First-principles data

* rock-salt LiBr: PET-OMAD-S (machine-learned potential) mean linear thermal expansion coefficient at 300 K 38.50 10⁻⁶/K, mean Grüneisen parameter at 300 K 1.739, heat capacity at constant pressure at 300 K 49.96 J/(mol K), entropy at 298.15 K 72.48 J/(mol K); vs experiment: linear thermal expansion coefficient = 49.8 10⁻⁶/K (293 K), Grüneisen parameter = 1.7 (298.15 K, thermodynamic), heat capacity = 48.91 J/(mol K) (298 K), standard entropy = 74.27 J/(mol K) (298.15 K)
* LuRu2Sn [Fm-3m]: PET-OMAD-S (machine-learned potential) lowest optical phonon at the zone centre (negative if imaginary) 148.2 cm⁻¹, mean linear thermal expansion coefficient at 300 K 9.057 10⁻⁶/K, mean Grüneisen parameter at 300 K 1.857, heat capacity at constant pressure at 300 K 97.24 J/(mol K), entropy at 298.15 K 143.92 J/(mol K)
* cubic BaSnO3, at 20 GPa: DFT (PBEsol) lowest optical phonon at the zone centre (negative if imaginary) 157.6 cm⁻¹, mean linear thermal expansion coefficient at 300 K 4.846 10⁻⁶/K, mean Grüneisen parameter at 300 K 1.372, heat capacity at constant pressure at 300 K 99.40 J/(mol K), entropy at 298.15 K 110.00 J/(mol K); vs experiment: BaSnO3 (Pm-3m) at ambient pressure: linear thermal expansion coefficient = 9.3 10⁻⁶/K (ceramic, 300 to 1773 K, 95% dense, dilatometry)
* Mg2H3F [Imma]: DFT (PBEsol) mean electronic relative permittivity 3.269, mean linear thermal expansion coefficient at 300 K 7.321 10⁻⁶/K, mean Grüneisen parameter at 300 K 0.573, heat capacity at constant pressure at 300 K 83.94 J/(mol K), entropy at 298.15 K 76.86 J/(mol K), long-wavelength refractive index (mean over directions) 1.808
* TaPO2N2 [I4_1md]: a learned potential, quasi-harmonic to first order, at constant pressure, on a structure that the potential relaxed and DFT didn't heat capacity at constant pressure at 300 K by a learned potential 93.6 J/(mol K)
* SrIr2Ge2 [I4/mmm], element: Ge: PBEsol, harmonic, at constant volume harmonic heat capacity at 298 K by PBEsol 118.0 J/(mol K)
* Zr5Sn3 [P6_3/mcm]: a learned potential, quasi-harmonic to first order, at constant pressure, on a structure that the potential relaxed and DFT didn't heat capacity at constant pressure at 300 K by a learned potential 192.0 J/(mol K)
* SrTc2N2 [P-3m1], element: Tc: a learned potential, harmonic, on a structure that the potential relaxed and DFT didn't ratio of the lowest phonon gap's upper edge to its lower (1 if there is no gap) by a learned potential 1.86, zero-point energy by a learned potential 60.0 meV per atom, vibrational entropy at 298 K by a learned potential 105.5 J/(mol K), mean frequency of Tc's vibrations by a learned potential 199 cm⁻¹, root-mean-square displacement of Tc along one axis at 298 K by a learned potential 0.054 Å
* SrGa2Te4 [I422], element: Sr: r²SCAN, harmonic zero-point energy by r2SCAN 21.0 meV per atom, vibrational entropy at 298 K by r2SCAN 311.5 J/(mol K), harmonic heat capacity at 298 K by r2SCAN 169.4 J/(mol K), mean frequency of Sr's vibrations by r2SCAN 80 cm⁻¹
* Li2ZnSiS4 [Pc]: PET-MAD, harmonic (on a structure that the potential relaxed and DFT didn't) ratio of the lowest phonon gap's upper edge to its lower (1 if there is no gap) by a learned potential 1.07, zero-point energy by a learned potential 50.9 meV per atom, vibrational entropy at 298 K by a learned potential 194.4 J/(mol K), harmonic heat capacity at 298 K by a learned potential 168.8 J/(mol K)
* ZrSc3Ru4 [Im-3m]: DFT (PBEsol) mean linear thermal expansion coefficient at 300 K 8.083 10⁻⁶/K, mean Grüneisen parameter at 300 K 1.678, heat capacity at constant pressure at 300 K 192.40 J/(mol K), entropy at 298.15 K 247.52 J/(mol K)
* KI [Fm-3m], at 3 GPa: DFT (PBEsol) heat capacity at constant pressure at 300 K 49.88 J/(mol K), entropy at 298.15 K 95.06 J/(mol K); vs experiment: KI (Fm-3m) at ambient pressure: heat capacity = 52.78 J/(mol K) (298 K), standard entropy = 106.32 J/(mol K) (298.15 K)
* KYS2 [R-3m]: PET-OMAD-S (machine-learned potential) lowest optical phonon at the zone centre (negative if imaginary) 102.5 cm⁻¹, mean linear thermal expansion coefficient at 300 K 16.48 10⁻⁶/K, thermal expansion coefficient across the c axis at 300 K 14.93 10⁻⁶/K, thermal expansion coefficient along the c axis at 300 K 19.58 10⁻⁶/K, mean Grüneisen parameter at 300 K 1.404, heat capacity at constant pressure at 300 K 95.52 J/(mol K)
* sulvanite Cu3NbSe4 [P-43m]: PET-OMAD-S (machine-learned potential) lowest optical phonon at the zone centre (negative if imaginary) 73.45 cm⁻¹, mean linear thermal expansion coefficient at 300 K 9.763 10⁻⁶/K, mean Grüneisen parameter at 300 K 0.615, heat capacity at constant pressure at 300 K 189.36 J/(mol K), entropy at 298.15 K 286.64 J/(mol K)
* NaSiBO4 [Pca2_1]: a learned potential, harmonic, at constant volume, on a structure that the potential relaxed and DFT didn't harmonic heat capacity at 298 K by a learned potential 102.9 J/(mol K)
* NbIr3 [Pm-3m]: PET-OMAD-S (machine-learned potential) mean linear thermal expansion coefficient at 300 K 6.026 10⁻⁶/K, mean Grüneisen parameter at 300 K 2.038, heat capacity at constant pressure at 300 K 96.24 J/(mol K), entropy at 298.15 K 135.24 J/(mol K)
* cubic TiC: DFT (PBE) mean linear thermal expansion coefficient at 300 K 6.008 10⁻⁶/K, mean Grüneisen parameter at 300 K 1.593, heat capacity at constant pressure at 300 K 35.02 J/(mol K), entropy at 298.15 K 25.40 J/(mol K); vs experiment: linear thermal expansion coefficient = 7.6 10⁻⁶/K (298 to 1123 K), heat capacity = 8.08 cal/(mol K) (298.15 K, low-temperature calorimetry), standard entropy = 5.79 cal/(mol K) (S(298.15 K) - S(0 K))
* CsInGeTe4 [I222], element: In: PET-MAD, harmonic (on a structure that the potential relaxed and DFT didn't) ratio of the lowest phonon gap's upper edge to its lower (1 if there is no gap) by a learned potential 1.09, zero-point energy by a learned potential 18.8 meV per atom, vibrational entropy at 298 K by a learned potential 348.6 J/(mol K), harmonic heat capacity at 298 K by a learned potential 169.4 J/(mol K), mean frequency of In's vibrations by a learned potential 116 cm⁻¹, root-mean-square displacement of In along one axis at 298 K by a learned potential 0.191 Å
* antiperovskite Sc3AlC [Pm-3m]: PET-OMAD-S (machine-learned potential) lowest optical phonon at the zone centre (negative if imaginary) 183.0 cm⁻¹, mean linear thermal expansion coefficient at 300 K 7.779 10⁻⁶/K, mean Grüneisen parameter at 300 K 1.133, heat capacity at constant pressure at 300 K 108.25 J/(mol K), entropy at 298.15 K 118.55 J/(mol K)
* CoNiIrBe3 [Cmcm], element: Ni: a learned potential, harmonic, on a structure that the potential relaxed and DFT didn't ratio of the lowest phonon gap's upper edge to its lower (1 if there is no gap) by a learned potential 1.55, zero-point energy by a learned potential 61.7 meV per atom, vibrational entropy at 298 K by a learned potential 120.0 J/(mol K), mean frequency of Ni's vibrations by a learned potential 222 cm⁻¹, root-mean-square displacement of Ni along one axis at 298 K by a learned potential 0.060 Å
* Os [P63/mmc]: DFT (PBEsol) lowest optical phonon at the zone centre (negative if imaginary) 167.6 cm⁻¹, mean linear thermal expansion coefficient at 300 K 4.717 10⁻⁶/K, thermal expansion coefficient across the c axis at 300 K 4.233 10⁻⁶/K, thermal expansion coefficient along the c axis at 300 K 5.684 10⁻⁶/K, mean Grüneisen parameter at 300 K 2.190, heat capacity at constant pressure at 300 K 24.23 J/(mol K); vs experiment: linear thermal expansion coefficient = 5.1 10⁻⁶/K (hcp), linear thermal expansion coefficient = 4.9 10⁻⁶/K (hcp, in the basal plane), linear thermal expansion coefficient = 5.8 10⁻⁶/K (hexagonal, along c, 298 K), Grüneisen parameter = 2 (close-packed), heat capacity = 24.7 J/(mol K) (298.15 K, evaluated compilation)
* AgCo8S8 [Fm-3m], double counting: fixed, kelvin: 600: PBEsol+DMFT at 600 K with a fixed double counting magnetic ions' share of the states at the poorer edge of the gap by DMFT, taken as 0 if there is no gap or a wide band sets it 0.0 %, electronic heat capacity coefficient by DMFT 51 mJ/(mol K²)
* D022 TiAl3, at 1.5 GPa: PET-OMAD-S (machine-learned potential) entropy at 298.15 K 89.08 J/(mol K); vs experiment: TiAl3 (γ, I4/mmm) at ambient pressure: standard entropy = 94.6 J/(mol K) (298 K)
* CaGa [Cmcm]: PBEsol, harmonic ratio of the lowest phonon gap's upper edge to its lower (1 if there is no gap) by PBEsol 1, zero-point energy by PBEsol 24.8 meV per atom, vibrational entropy at 298 K by PBEsol 77.6 J/(mol K)